Calculated properties

| Formula | Symmetry | Case | Method | V/N [A^3/atom] | observed |
|---|---|---|---|---|---|
| manganese iron germanide Mn3FeGe4 | R3 | - | r²SCAN | 13.6 | - |
| ordered Ba0.5Sr0.5Te | R-3m | - | optB86b-vdW | 39.7 | - |
| Li3AgI4 | I-42m | - | PBEsol | 32.1 | - |
| calcium rhodium carbide Ca4Rh3C5 | C2/m | - | r²SCAN | 16.9 | - |
| potassium palladium mercury chloride K2PdHg2Cl8 | C2/m | +1.5% biaxial strain in the (100) plane | HSE06 | 30.1 | - |
| thallium aluminum telluride TlAlTe2 | I4/mcm | - | r2SCAN+rVV10 | 31.0 | - |
| AuSc4SeS2 | P2/m | - | r²SCAN | 19.3 | - |
| zircon-type ZrSiO4 | - | - | r²SCAN | 10.9 | volume = 10.93 Å³/atom (diffraction) |